Computed values

When Na4LiMg2AlF12 (No. 146) is calculated with r²SCAN, the electronic permittivity is 1.89, the lowest optical vibration is 61 cm⁻¹, the highest vibration at Γ, with the longitudinal shift is 678 cm⁻¹ and the polar coupling factor 1/ε∞ − 1/ε0 is 0.427.
When Ag2AlBS4 (I-4) is calculated with r²SCAN, the electronic permittivity is 6.06, the lowest optical vibration at Γ is 37 cm⁻¹ and the highest vibration at Γ, with the longitudinal shift is 635 cm⁻¹.
We ran r²SCAN on Ca3WO6 (R3) and found that its electronic permittivity is 3.88, its lowest optical vibration at Γ is 156 cm⁻¹, its highest vibration at Γ, with the longitudinal shift is 808 cm⁻¹ and its mean frequency of the polar vibrations is 266 cm⁻¹.
We ran r²SCAN on Ba2ReO5(CN) (P4mm) and found that its electronic permittivity is 3.49.
When β-SnF2 (P212121) is calculated with r²SCAN, the electronic permittivity is 3.24, the lowest optical vibration at Γ is 37 cm⁻¹, the highest vibration at Γ, with the longitudinal shift is 511 cm⁻¹ and the mean frequency of the polar vibrations is 75 cm⁻¹.
When SmBiV2O8 (No. 119) is calculated with r²SCAN, the electronic permittivity is 4.60, the lowest optical vibration is 55 cm⁻¹, the highest vibration at Γ, with the longitudinal shift is 946 cm⁻¹ and the width of negative permittivity between 770 and 1250 cm⁻¹ is 114 cm⁻¹.
When Li2TlInO4 (No. 119) is calculated with r²SCAN, the electronic permittivity is 4.94, the lowest optical vibration is 105 cm⁻¹, the highest vibration at Γ, with the longitudinal shift is 621 cm⁻¹ and the frequency of Li in step with its own copies is 270 cm⁻¹.
When sodium orthoborate (No. 14) is calculated with GGA-PBEsol, the electronic permittivity is 2.51, the lowest optical vibration at Γ is 70 cm⁻¹, the highest vibration at Γ, with the longitudinal shift is 1316 cm⁻¹ and the polar coupling factor 1/ε∞ − 1/ε0 is 0.269.
When thorium pyrophosphate (No. 19) is calculated with r²SCAN, the electronic permittivity is 2.53, the lowest optical vibration at Γ is 29 cm⁻¹ and the highest vibration at Γ, with the longitudinal shift is 1233 cm⁻¹.
We ran GGA-PBEsol on CsTiF5 (P4/mmm) and found that its electronic permittivity is 2.31, its lowest optical vibration at Γ is 26 cm⁻¹, its highest vibration at Γ, with the longitudinal shift is 716 cm⁻¹, its static birefringence is 3.42 and its lowest polar vibration is 62 cm⁻¹.
We ran r²SCAN on Ag4Hf3S8 (P4332) and found that its electronic permittivity is 8.11, its lowest optical vibration is -21 cm⁻¹ and its highest vibration at Γ, with the longitudinal shift is 357 cm⁻¹.
We ran HSE06 on fergusonite YNbO4 (C2/c) and found that its electronic permittivity is 4.22, its lowest optical vibration at Γ is 133 cm⁻¹ and its highest vibration at Γ, with the longitudinal shift is 863 cm⁻¹.
We ran HSE06 on Mg3TeO6 (R-3) and found that its electronic permittivity is 3.02, its lowest optical vibration at Γ is 153 cm⁻¹ and its highest vibration at Γ, with the longitudinal shift is 819 cm⁻¹.
We ran HSE06 on K2TiO2S (No. 15) and found that its electronic permittivity is 3.43, its lowest optical vibration at Γ is 63 cm⁻¹ and its highest vibration at Γ, with the longitudinal shift is 750 cm⁻¹.
We ran r²SCAN on Sc2WO6 (No. 19) and found that its electronic permittivity is 4.87, its lowest optical vibration at Γ is 56 cm⁻¹, its highest vibration at Γ, with the longitudinal shift is 846 cm⁻¹ and its mean frequency of the polar vibrations is 236 cm⁻¹.
When CaLaGaO4 (Cmc21) is calculated with r²SCAN, the electronic permittivity is 4.19, the lowest optical vibration at Γ is 31 cm⁻¹, the highest vibration at Γ, with the longitudinal shift is 767 cm⁻¹, the lowest polar vibration is 80 cm⁻¹ and the static birefringence is 1.65.
When CsZnTaTe4 (No. 82) is calculated with r²SCAN, the electronic permittivity is 5.81, the lowest optical vibration is 27 cm⁻¹, the highest vibration at Γ, with the longitudinal shift is 232 cm⁻¹ and the frequency of Cs with the other atoms held is 38 cm⁻¹.
We ran r²SCAN on Na2SnS3 (No. 15) and found that its electronic permittivity is 5.28, its lowest optical vibration at Γ is 49 cm⁻¹ and its highest vibration at Γ, with the longitudinal shift is 332 cm⁻¹.
We ran r²SCAN on cadmium iodate (No. 19) and found that its electronic permittivity is 4.00.
When TiSiSe4 (No. 12) is calculated with r²SCAN, the electronic permittivity is 10.19.
We ran r²SCAN on indium monosulfide (No. 58) and found that its electronic permittivity is 7.85, its lowest optical vibration at Γ is 41 cm⁻¹ and its highest vibration at Γ, with the longitudinal shift is 338 cm⁻¹.
When Na4Cr2O8·3H2O (Fdd2) is calculated with r²SCAN, the electronic permittivity is 2.63, the lowest optical vibration at Γ is 49 cm⁻¹, the highest vibration at Γ, with the longitudinal shift is 3588 cm⁻¹ and the mean frequency of the polar vibrations is 147 cm⁻¹.
When palladium phosphide sulfide (No. 60) is calculated with r²SCAN, the electronic permittivity is 12.15.
When Ruddlesden-Popper Sr2TiO4 (I4/mmm) is calculated with r²SCAN, the electronic permittivity is 4.55, the lowest optical vibration at Γ is 117 cm⁻¹, the highest vibration at Γ, with the longitudinal shift is 727 cm⁻¹, the lowest polar vibration is 135 cm⁻¹ and the static birefringence is 4.62. When it is measured, the electronic permittivity is 4.5 (powder, infrared reflectivity fit).